Q: What does r²SCAN give for rhombohedral Ni₆H in R3̄?
A: The volume is 9.3 Å³ per atom.

Task: estimate the MACE-MPA-0 (machine-learned potential) result for NaCu4S3O in P3m1.
Answer: volume 16.1 Å³ per atom

Task: estimate the PBE+U result for SrLa3Co2O8 in Cm.
Answer: volume 13.6 Å³ per atom

Q: What does r²SCAN give for triclinic LiZnI₆Br in P1?
A: The volume is 40.0 Å³ per atom.

Q: What does GGA-PBE give for CaAlSiH in P3m1?
A: The volume is 17.5 Å³ per atom.

Task: estimate the r2SCAN+rVV10 result for cubic SrLaNi₄ in F4̄3m.
Answer: volume 16.1 Å³ per atom

Task: estimate the r2SCAN+rVV10 result for orthorhombic SrAg₂ in Imma.
Answer: volume 24.9 Å³ per atom
Measurements on SrAg2 (Imma) find a volume of 25.57 Å³/atom (diffraction).

Q: What does HSEsol give for tetragonal RbAgCl₃ in I4/mmm?
A: The volume is 26.2 Å³ per atom.

Q: What does GGA-PBE give for trigonal Ag₂YBiS₄ in P3m1?
A: The volume is 24.3 Å³ per atom.

Q: What does r²SCAN give for Sc4AsP2 in I-42d?
A: The volume is 18.3 Å³ per atom.

Q: What does r²SCAN give for rhombohedral UTa₄N₅ in R3̄m?
A: The volume is 11.2 Å³ per atom.

Task: estimate the GGA-PBEsol result for rhombohedral ordered K₀.₅Na₀.₅ScO₂ in R3̄m.
Answer: volume 12.5 Å³ per atom

Task: estimate the HSE result for rhombohedral HgPd₂F₆ in R3.
Answer: volume 16.0 Å³ per atom

Task: estimate the PET-OMat-S (machine-learned potential) result for monoclinic YZnSiN₃ in Cc.
Answer: volume 12.6 Å³ per atom

Task: estimate the EAM (force field) result for cubic TiTaMo₂ in Fm3̄m.
Answer: volume 16.5 Å³ per atom

Task: estimate the r²SCAN result for rhombohedral NaH₃F₄ in R32.
Answer: volume 11.0 Å³ per atom

Q: What does GGA-PBE give for Ti2CGa MAX phase in P63/mmc?
A: The volume is 13.8 Å³ per atom.

Task: estimate the r²SCAN result for tetragonal BaRh₂P₂ in I4/mmm.
Answer: volume 19.8 Å³ per atom

Q: What does GGA-PBEsol give for trigonal TiMoGe in P3m1?
A: The volume is 16.1 Å³ per atom.

Task: estimate the r²SCAN result for orthorhombic LiScGeO₄ in Pnma.
Answer: volume 11.3 Å³ per atom

Q: What does r²SCAN give for cubic MgVMnH₆ in F4̄3m?
A: The volume is 6.8 Å³ per atom.

Task: estimate the GGA-PBE result for hexagonal LaCu₂ in P6/mmm (under uniaxial strain of +1.6% in the [0001] direction).
Answer: volume 20.9 Å³ per atom
Experiment gives unstrained LaCu2 (P6/mmm) a volume of 20.76 Å³/atom (diffraction).

Q: What does r2SCAN+rVV10 give for Ac3Ni4Si4 in I4/mmm?
A: The volume is 20.8 Å³ per atom.

Q: What does r2SCAN+rVV10 give for PbICl in Pnma?
A: The volume is 30.1 Å³ per atom.

Q: What does r²SCAN give for rhombohedral RbMnBrCl₃ in R3?
A: The volume is 29.9 Å³ per atom.

Q: What does r²SCAN give for triclinic Cs₃SbS₂F₄ in P1?
A: The volume is 27.7 Å³ per atom.

Task: estimate the r²SCAN result for hexagonal Pd₂CuIn in P6̄m2.
Answer: volume 16.0 Å³ per atom

Q: What does r2SCAN+rVV10 give for tetragonal Zr₂SiSb₃ in P4̄m2?
A: The volume is 22.0 Å³ per atom.

Task: estimate the r²SCAN result for rhombohedral Y₅P₄ in R3̄m (nonmagnetic calculation).
Answer: volume 24.7 Å³ per atom

Q: What does rev-vdW-DF2 give for HfTe3 in C2/m?
A: The volume is 30.2 Å³ per atom.

Q: What does r²SCAN give for orthorhombic ZrPtBe in Pnma?
A: The volume is 15.1 Å³ per atom.

Q: What does PET-OMat-S (machine-learned potential) give for cubic LaB₆ (lanthanum hexaboride) in Pm3̄m (under an applied pressure of 5 GPa)?
A: The volume is 10.0 Å³ per atom.
In the lab, LaB6 (Pm-3m) at ambient pressure shows a volume of 10.26 Å³/atom (diffraction).